We ran r2SCAN on C14H13NO7 in P2_1 and found that its r2SCAN gap without the coupling is 2.51 eV. We ran r2SCAN on the lithium gallium phosphide Li3GaP2 in Ibam and found that its r2SCAN gap without the coupling is 0.68 eV. Experimentally, Li3GaP2 (Cmce) has a band gap of 2.18 eV (powder, UV-Vis reflectance). When TaO(PO4) (tantalum oxyphosphate) in Pnma is calculated with r2SCAN, the r2SCAN gap without the coupling is 3.56 eV. When the potassium aluminum bromide K2AlBr5 in I4mm is calculated with r2SCAN, the r2SCAN gap without the coupling is 3.92 eV. When GeBrCl in P-1 is calculated with r2SCAN, the r2SCAN gap without the coupling is 2.83 eV. We ran r2SCAN on Sn2(PO4)2(SO4) in Cc and found that its r2SCAN gap without the coupling is 4.10 eV. When C6H8F5NS in P-1 is calculated with r2SCAN, the r2SCAN gap without the coupling is 3.89 eV. We ran r2SCAN on BaP2TeO8 in C2/m and found that its r2SCAN gap without the coupling is 3.42 eV. We ran r2SCAN on SrSn2Br6·5H2O in C2/c and found that its r2SCAN gap without the coupling is 3.58 eV. When the sodium strontium bismuth oxide NaSrBiO3 in P2_1/m is calculated with r2SCAN, the r2SCAN gap without the coupling is 2.69 eV. We ran r2SCAN on C12H10Br2Te in I41 and found that its r2SCAN gap without the coupling is 3.01 eV. When Pb2Te2O7 in Cm is calculated with r2SCAN, the r2SCAN gap without the coupling is 2.69 eV. We ran r2SCAN on the sodium thallium rhodium oxide Na2TlRhO4 in P2/m and found that its r2SCAN gap without the coupling is 1.06 eV. We ran r2SCAN on the yttrium chromium oxide Y2CrO6 in C2/c and found that its r2SCAN gap without the coupling is 2.08 eV. We ran r2SCAN on C30H41KO6Si in R3m and found that its r2SCAN gap without the coupling is 3.07 eV. We ran r2SCAN on BaB2S6 in Cmce and found that its r2SCAN gap without the coupling is 2.75 eV.